Computed values

Measurements on Cu2ZnSnS4 (I-42m) find a density of 4.567 g/cm³ (kesterite, powder, X-ray density, X-ray diffraction). Measurements on Cu2ZnSnS4 (I-4) find a formation enthalpy of -468 kJ/mol, or -0.606 eV per atom (at 298 K, by reaction calorimetry from simple sulphides).
Task: estimate the r²SCAN result for Cu2ZnSnS4 in I-42m.
Answer: energy above the convex hull 5 meV/atom, cohesive energy (E_coh) 3.61 eV per atom, mass per unit volume 4.60 g cm⁻³ and E_form (SOC) -0.569 eV per atom

Task: estimate the r2SCAN+U+rVV10 result for rhombohedral KCo2CrCl8 in R-3.
Answer: energy above the convex hull 79 meV/atom and mass per unit volume 2.90 g cm⁻³